crystal	space group	case	theory	remark	result	expt.
BaAu2O2	I41/amd	neutral O interstitial, 30-atom cell, from the pure elements	hybrid DFT (HSE06)	-	defect formation energy 0.5 eV	-
MgCdTe2	Pmn21	Al on Mg's site	r2SCAN+rVV10 with HSE06 band edges	-	unpaired electrons (charge +1) 0.00; unpaired electrons (charge 0) 1; unpaired electrons (charge -1) 0.00	-
Al17O21N3	P1	n-type conduction	r2SCAN + spin-orbit coupling	-	Seebeck coefficient at 300 K (doping 1e+18 per cm³) -373 μV/K; Seebeck coefficient at 300 K (doping 1e+19 per cm³) -185 μV/K; Seebeck coefficient at 300 K (doping 1e+20 per cm³) -55 μV/K	-
Cu2BaO2	I4_1/amd	-	DFT (r2SCAN)	-	mean electron mass 0.37 electron masses	-
ErCo5P3	Pnma	-	DFT (r2SCAN)	-	electrons per atom (filled shells, Er 5d) 2.5; electrons per atom (filled shells, Co 3d) 7.9; band centre from the Fermi level (filled shells, Co 3d) -2.16 eV; electrons per atom (filled shells, P 3p) 3.7; band centre from the Fermi level (filled shells, P 3p) -5.33 eV	-
bismuth oxyselenide (Bi2O2Se)	Immm	-	hybrid DFT (HSE06)	-	calculated smallest direct gap 1.890 eV	-
IrScLiAs	F-43m	-	MACE-MPA-0 (machine-learned potential)	-	bulk modulus 160 GPa	-
C6H4ClNO3	P21/c	-	r2SCAN+rVV10	-	energy above hull 218 meV/atom; cohesive energy 5.16 eV/atom; density 1.84 g/cm³	-
InTi2	Cmcm	-	DFT (r2SCAN)	-	mean Bader charge (Ti) 0.61 e; mean Bader charge (In) -1.21 e	-
BaAs3	C2/m	+2% uniaxial deformation along [001]	AM05	-	volume 28 Å³ per atom	-
MnPtSe2S2	P21/m	2 + 2 superlattice	rev-vdW-DF2	-	reflectance at 589 nm 50.28 %; refractive index at 589 nm 3.663; extinction coefficient at 589 nm 2.779; refractive index at 193 nm 1.604; extinction coefficient at 193 nm 1.366	-
InPd6Y	P4/mmm	-	DFT (r2SCAN)	-	mean interband ε2 from 800 to 2500 nm 31	-
ZrSc2O	P6_3/mmc	(10-10) surface plane, thickness t = 13.6 Å	DFT (r2SCAN)	-	mean distance to the nearest neighbour 2.414 Å; distance between the film's outermost nuclei 12.44 Å; shortest distance between two atoms 2.137 Å	-
Sc3AgGa5	P-62m	-	DFT (r2SCAN)	-	resistivity at 300 K 68 μΩ cm	-
Li2SbBr6	Pnnm	-	r2SCAN+rVV10	-	mean Bader charge (Li) 0.91 e; mean Bader charge (Sb) 1.58 e; mean Bader charge (Br) -0.57 e	-
Ge13O	Pmma	temperature: 300	Boltzmann equation in PET-MAD, on a structure that the potential relaxed and DFT didn't	-	mean lattice thermal conductivity at 300 K by the Boltzmann equation in a learned potential 21.54 W/(m K); lattice thermal conductivity in its best direction at 300 K by the Boltzmann equation in a learned potential 28.46 W/(m K); lattice thermal conductivity in its worst direction at 300 K by the Boltzmann equation in a learned potential 16.54 W/(m K); ratio of the best direction's lattice thermal conductivity to the worst's at 300 K by the Boltzmann equation in a learned potential 1.72; mean lattice thermal conductivity with one isotope of each element at 300 K by the Boltzmann equation in a learned potential 23.53 W/(m K); mean width of the phonons, as a share of their frequency, at 300 K by the Boltzmann equation in a learned potential 0.60 %	-
MoSnIn2O8	Cmmm	-	DFT (r2SCAN)	-	mean electron mass 0.69 electron masses	-
FrPtS2O8	P-1	-	DFT (r2SCAN)	-	hole mass (at 4° from a) 2.1 m_e; hole mass (at 11° from the normal to the ac plane) 22 m_e	-
WN	Pm-3m	-	DFT (r2SCAN)	-	volume 11 Å³ per atom	WN (P-6m2): volume 10.23 Å³/atom (diffraction)
GaTiZr2	P4/mmm	-	DFT (r2SCAN)	-	field gradient Vzz (Zr) 0.79 ×10²¹ V/m²; field gradient's asymmetry (Zr) 0.04; quadrupole coupling size (Zr) 3.36 MHz; highest NQR line (Zr) 1.01 MHz; field gradient Vzz (Ti) -0.05 ×10²¹ V/m²; field gradient's asymmetry (Ti) 0.00	-
PbSn3Te4	Cmmm	-	r2SCAN+rVV10	-	shear modulus 30.7 GPa; Young's modulus 75.3 GPa; Poisson ratio 0.23; density 6.88 g/cm³; hydrostatic bulk modulus 45.7 GPa; universal anisotropy index 2.4	-
Ni5ZnAl2	Cmmm	-	DFT (r2SCAN)	-	energy of formation -0.5 eV per atom	-
amorphous Ga51Si30W19 oxide	-	-	r2SCAN+rVV10	a learned potential made the glass	density 4.30 g/cm³	-
Al7PAs6	Cm	Ge substituting for As (site 6 of 6), 1 in 18	DFT (r2SCAN)	-	change in volume per atom 0.304 %	-
kesterite copper zinc germanium sulfide	I-4	-	DFT (r2SCAN)	-	isochoric specific heat at 298 K 0.457 J/(g K)	-
Ta3Co3N	Fd-3m	-	DFT (r2SCAN)	-	elastic constant (C11) 412 GPa; elastic constant (C12) 160 GPa; elastic constant (C44) 78.8 GPa	-
ZnBaS2	Pnma	(001) surface plane, outermost layer S, subsurface Ba	r2SCAN+rVV10	-	outer atoms move out from slab middle (S) -0.02 Å	-
ZrMg2O4	Pbam	using the Mg2TiO4 cell parameters	hybrid DFT (HSE06)	-	calculated band gap 5.4 eV	-
FeI2F2	Cmmm	-	r2SCAN+U+rVV10	-	nearest neighbours (Fe–F) 1.80 Å; nearest neighbours (Fe–I) 2.89 Å	-
Sn2AuIn2	P3m1	-	DFT (r2SCAN)	-	resistivity at 300 K 20 μΩ cm	-
ULaN2	R-3m	-	DFT (r2SCAN)	-	calculated band gap 0.0 eV	-
Co81Zr19 glass	-	-	DFT (r2SCAN)	a learned potential made the glass	density 8.324 g/cm³; mean coordination 12.415; mean bond length 2.638 Å; formation energy -0.019 eV/atom	-